Calculated properties

Compound  Space group  Case  Theory  Remark  Maximum zone-center phonon frequency (no LO-TO splitting) [cm-1]  measured
orthorhombic YZnInTe3  Pnma  -  r2SCAN+rVV10  without LO-TO splitting  206  -
monoclinic CsTl2InBr4  P2/m  -  PET-MAD-S 1.6 (machine-learned potential)  without LO-TO splitting  100  -
hexagonal Zr6Al2P  P-62m  -  PET-MAD-S 1.6 (machine-learned potential)  without LO-TO splitting  345  -
monoclinic Sr2GaP2O8F2  P21/c  biaxially strained by +1.5% in the (001) plane  r2SCAN meta-GGA  without LO-TO splitting  1059  -
monoclinic Sr2CN2BrI  Cm  -  DFT (PBEsol)  without LO-TO splitting  2009  -
monoclinic BaAl2SnS6  C2/c  -  r2SCAN+rVV10  without LO-TO splitting  492  -
tetragonal HgTaNi2  P4/mmm  -  SevenNet-l3i5 (machine-learned potential)  without LO-TO splitting  216  -
rhombohedral sodium indate  R-3m  -  r2SCAN meta-GGA  without LO-TO splitting  494  -
fluorite-type strontium dichloride  Fm-3m  -1.6% uniaxial deformation along [110]  HSE06+D3  without LO-TO splitting  185  -
tetragonal MgAgP  P4/nmm  -  PET-OMat-S (machine-learned potential)  without LO-TO splitting  323  -
natroxalate (sodium ethanedioate)  -  -  r2SCAN meta-GGA  without LO-TO splitting  1658  highest zone-centre phonon 1643 cm⁻¹ (Raman microprobe)
Au2ZnSiS4  Pmn21  -3.6% biaxial strain in the (001) plane  r2SCAN meta-GGA  without LO-TO splitting  525  -
tetragonal Ru2Si3  P-4c2  -  r2SCAN meta-GGA  without LO-TO splitting  528  -
rhombohedral rubidium triiodoplumbate  R-3c  -  DFT (PBEsol)  without LO-TO splitting  115  -
Cs2MnBr4  Pnma  -  r2SCAN+U+rVV10  without LO-TO splitting  245  -
CdGe4Te4Se  P3m1  -  r2SCANh  without LO-TO splitting  192  -
BaMg4Ga2Sn  P4/mmm  -  HSE06 hybrid DFT  without LO-TO splitting  248  -
trigonal KFeMo2O8  P-3m1  -  r2SCAN+U  without LO-TO splitting  984  -
TaNiP  Pnma  -  r2SCAN meta-GGA  without LO-TO splitting  419  -
orthorhombic NaLiBeF4  Pnma  -  r2SCAN meta-GGA  without LO-TO splitting  893  -
orthorhombic LaGaO3  Pnma  +4.5% shear strain between [001] and [010]  r2SCAN meta-GGA  without LO-TO splitting  709  -
NbCoMo4  Cmm2  on the lattice of NbWMo4  SevenNet-l3i5 (machine-learned potential)  without LO-TO splitting  196  -
monoclinic HfPtSn2S8  C2/m  -  DFT (PBEsol)  without LO-TO splitting  331  -
GaV3O9  C2/c  -  r2SCAN meta-GGA  without LO-TO splitting  1043  -
orthorhombic AuMg3Zn2  Amm2  -  HSE06 hybrid DFT  without LO-TO splitting  294  -
tetragonal NbRuPtAl  I-4m2  -  DFT (PBEsol)  without LO-TO splitting  321  -
Sr3GeO  Pnma  -  r2SCAN+rVV10  without LO-TO splitting  370  -
tetragonal LuZr4  I4/m  -  HSE06 hybrid DFT  without LO-TO splitting  164  -
Sr3BiAs  Pmmn  -  r2SCAN+rVV10  without LO-TO splitting  166  -
trigonal Bi4Sb2S3  P-3m1  -  PET-MAD-S 1.6+D3(BJ) (machine-learned potential)  without LO-TO splitting  220  -
orthorhombic Sc2Cu2Zn  Immm  -  MACE-MPA-0 (machine-learned potential)  without LO-TO splitting  228  -
YHf2N3  P-3m1  -1% uniaxial strain along [0001]  r2SCAN meta-GGA  without LO-TO splitting  533  -